Calculated properties

Cs2CuI2Cl4 (I4/mmm) was studied in r²SCAN+rVV10, where its E_f equals -1.31 eV per atom.
Within r²SCAN+U, the iron indium oxide Fe3InO6 (Ia-3) is found to have an E_f of -1.71 eV per atom.
post-perovskite CaSnO3 was studied in PBEsol, where its E_f equals -2.32 eV per atom.
the thallium cerium yttrium sulfide Tl3Ce2YS6 (C2/m) was studied in r²SCAN+rVV10, where its E_f equals -1.69 eV per atom.
Within r2SCAN, Ta5Rh (C2/m) is found to have an E_f of -0.25 eV per atom.
Zr26MoO54 (Fm-3m) was studied in r2SCAN, where its E_f equals -3.63 eV per atom.
LBO (LiB3O5) (Pna21) was studied in MACE-MPA-0 (a learned potential that was trained on PBE), at its own relaxed structure and not DFT's, where its E_f equals -2.38 eV per atom. Experiment gives LiB3O5 (Pna21) a formation enthalpy of -1113.7 kcal/mol for Li2B6O10, or -2.683 eV/atom (polycrystal, 298 K, solution calorimetry).
Tl3(CO3)F (P6_3/m) was studied in r2SCAN, where its E_f equals -1.39 eV per atom.
Within r2SCAN, Hf2TiFe2Pd2As4 (Pm) is found to have an E_f of -0.70 eV per atom.
Hg4S2SeTe (P-4m2) was studied in PBEsol, where its E_f equals -0.19 eV per atom.
C2H4N2Se2 (P21/c) was studied in rVV10, where its E_f equals 0.13 eV per atom.
Within r2SCAN, Ca2TiPt7As2P (I-4m2) is found to have an E_f of -0.97 eV per atom.
Within MS1, MoCo2Ni (P4/mmm) is found to have an E_f of 0.08 eV per atom.
Pd2CuAl3 (P4/mmm) was studied in r2SCAN, where its E_f equals -0.68 eV per atom.
Within r2SCAN, SrCu2Sn2 (C2/m) is found to have an E_f of -0.38 eV per atom.
Within PBE+D3, YBCO (Ba2YCu3O7) is found to have an E_f of -1.87 eV per atom. In the lab, it shows a formation enthalpy of -2660 kJ/mol (solution calorimetry).
the potassium chromium oxide K2Cr2O7 (C2/c) was studied in r2SCAN, where its E_f equals -2.03 eV per atom. In the lab, K2Cr2O7 (P-1) shows a formation enthalpy of -2033 kJ/mol (298 K).
Within OFR2, the calcium silver oxide Ca2AgO3 (C2/m) (remark: doubtful: it includes the strain energy of another functional's geometry) is found to have an E_f of -2.09 eV per atom.
the francium plutonium oxide Fr4PuO5 (I4) was studied in r²SCAN+rVV10, where its E_f equals -2.11 eV per atom.
the Ni-In-Bi compound Ni3In2Bi (P6_3/mmc) was studied in PBEsol, where its E_f equals -0.11 eV per atom.
the Mg-Pt compound Mg2Pt (Pnma) was studied in r2SCAN, where its E_f equals -0.71 eV per atom. In the lab, Mg2Pt (I4/mcm) shows a formation enthalpy of -196 kJ/mol (at 298 K, by solution calorimetry).
Li4CeSc3Se8 (R-3m) was studied in r2SCAN, where its E_f equals -1.83 eV per atom.
Within HSE06, the tantalum gallium silicide TaGaSi (Cmcm) is found to have an E_f of -0.39 eV per atom.
the indium protactinium fluoride In3PaF8 (Pm-3m) was studied in r2SCAN, where its E_f equals -2.92 eV per atom.